{"compound": "tetragonal lanthanum orthovanadate", "method": "GGA-PBEsol", "theoretical minimum direct energy gap [eV]": 3.036}
{"compound": "CdSSeZn", "space_group": "Cm", "system": "ε_biax = -1% in the (001) plane", "method": "LDA", "theoretical minimum direct energy gap [eV]": 0.804, "experiment": "Cd0.5Zn0.5S0.5Se0.5 (wurtzite, P63mc): band gap = 2.45 eV (film, 300 K, optical transmission)"}
{"compound": "scheelite-type BaWO4", "space_group": "I41/a", "method": "revPBE0", "theoretical minimum direct energy gap [eV]": 7.178}
{"compound": "BeLiP", "space_group": "P63/mmc", "method": "HSE", "theoretical minimum direct energy gap [eV]": 2.705}
{"compound": "C7H9NO2S", "space_group": "P1", "system": "P = 2 GPa", "method": "DD-r²SCANH", "theoretical minimum direct energy gap [eV]": 6.531}
{"compound": "LiSrSb", "space_group": "P63/mmc", "method": "DD-RSH-CAM", "theoretical minimum direct energy gap [eV]": 1.770, "median energy of optical excitations [eV]": 3.640}
{"compound": "Ag2Cs3I", "space_group": "P4/mmm", "system": "-1.5% axial strain in the [100] direction", "method": "TASK", "theoretical minimum direct energy gap [eV]": 2.248}
{"compound": "H3Na2Rb", "space_group": "Immm", "system": "+1.5% axial strain in the [001] direction", "method": "GGA-PBEsol", "theoretical minimum direct energy gap [eV]": 2.953}
{"compound": "Mg2N3Ta", "space_group": "C2/c", "method": "r²SCAN", "theoretical minimum direct energy gap [eV]": 2.738}
{"compound": "AgKO2", "space_group": "Pmmm", "system": "ε_biax = -1% in the (001) plane", "method": "HSE", "theoretical minimum direct energy gap [eV]": 2.907, "hole eff. mass (directional harmonic avg.) [m0]": 1.663, "strain energy Es [meV/atom]": 1.490, "direction-averaged in-plane stress σip (positive for tension) [GPa]": -1.442}
{"compound": "CuSTeY", "space_group": "R-3m", "method": "HSE", "theoretical minimum direct energy gap [eV]": 2.111}
{"compound": "dinitrogen monoxide", "space_group": "Pnma", "system": "applied [001]–[100] shear of +2.25%", "method": "DD-r²SCANH", "theoretical minimum direct energy gap [eV]": 11.01}
{"compound": "Al4As5Ga", "space_group": "I-4m2", "method": "vdW-DF3-opt2", "theoretical minimum direct energy gap [eV]": 1.396}
{"compound": "Ba4PoTe3", "space_group": "Pm-3m", "system": "ε_biax = +2.4% in the (001) plane", "method": "GGA-PBEsol", "theoretical minimum direct energy gap [eV]": 1.444}
{"compound": "HfO5Y2", "space_group": "Cmcm", "system": "ε_biax = +2.4% in the (001) plane", "method": "r²SCAN", "theoretical minimum direct energy gap [eV]": 4.615}
{"compound": "Pt2S2Se4Zr", "space_group": "P3m1", "method": "HSEsol", "theoretical minimum direct energy gap [eV]": 1.244}